Computed values

LaSc2Zn3 (space group P4/mmm) | DFT-r2SCAN | logarithmic volume derivative of the magnetic moment: 1.47 | B: 67.3 GPa
ZrTiMn4 (space group R3m) | DFT-r2SCAN | logarithmic volume derivative of the magnetic moment: 1.63 | B: 74.6 GPa
TmCoSn (space group Pnma) | DFT-r2SCAN (remark: 4f moments left out) | logarithmic volume derivative of the magnetic moment: 1.44 | B: 79.1 GPa
SrIrO3 (space group R-3c) | DFT-r2SCAN | logarithmic volume derivative of the magnetic moment: 0.21 | B: 188 GPa [measured: SrIrO3 (Pnma): bulk modulus = 187.1 GPa]
Y2RuSi2 (space group C2/m) | DFT-r2SCAN | logarithmic volume derivative of the magnetic moment: -1.55 | B: 107 GPa
FeCo4Al5 (space group P4/mmm) | DFT-r2SCAN | logarithmic volume derivative of the magnetic moment: 3.18 | B: 163 GPa
NiPd3 (space group P4/mmm) | DFT-r2SCAN | logarithmic volume derivative of the magnetic moment: 0.27 | B: 186 GPa
Nb6CoAl (space group Pm-3) | DFT-r2SCAN | logarithmic volume derivative of the magnetic moment: 2.30 | B: 176 GPa